r2SCAN+rVV10 gives C26H31NO3 in P1 an energy separation between the two highest valence bands of 0.22 eV.
DFT-r2SCAN gives SnTmGe in Cmcm a n(Ge 4s) per atom summed over filled states of 1.4, a normalized first moment of the occupied Ge 4s projected density of states about E_F of -8.38 eV, a n(Ge 4p) per atom summed over filled states of 2.8 and a normalized first moment of the occupied Ge 4p projected density of states about E_F of -2.79 eV.
OFR2 gives MgZr2Ti in P4/mmm an atomic volume of 21.1 Å³ per atom.
PBE0 predicts that hexagonal close-packed Os has an elastic stiffness coefficient c33 of 954 GPa, an elastic stiffness coefficient c44 of 306 GPa and an elastic stiffness coefficient c66 of 306 GPa. As measured, Os (P63/mmc) has a C33 of 819.9 GPa (single crystal, 300 K), a C44 of 259.2 GPa (single crystal, 300 K) and a C66 of 268 GPa (single crystal).
r2SCAN+U shifted to the HSE06 gap gives Mn3Nb(PO4)4 in P1 a calculated absorption onset relative to the band gap of 0.02 eV, an absorption threshold for vertical transitions at α = 10 μm⁻¹ of 2.25 eV, an absorption coefficient at 589 nm from direct transitions of 0.00 per μm and a photovoltaic efficiency limit of a 0.5 μm film from direct optical transitions of 16.7 %.
DFT-r2SCAN gives W8Nb(5-1-43) in R-3 a work function φ of 4.21 eV.
DFT-r2SCAN predicts that GaPO3S in P1 has an energy separation between the two highest valence bands of 0.84 eV.
r2SCAN+U predicts that Co7O12As2 in Imma (at 300 kelvin) has a 50% quantile of the κ_L-weighted phonon frequency distribution for a 100 nm grain size of 80 cm^-1 and a 90% quantile of the κ_L-weighted phonon frequency distribution for a 100 nm grain size of 164 cm^-1.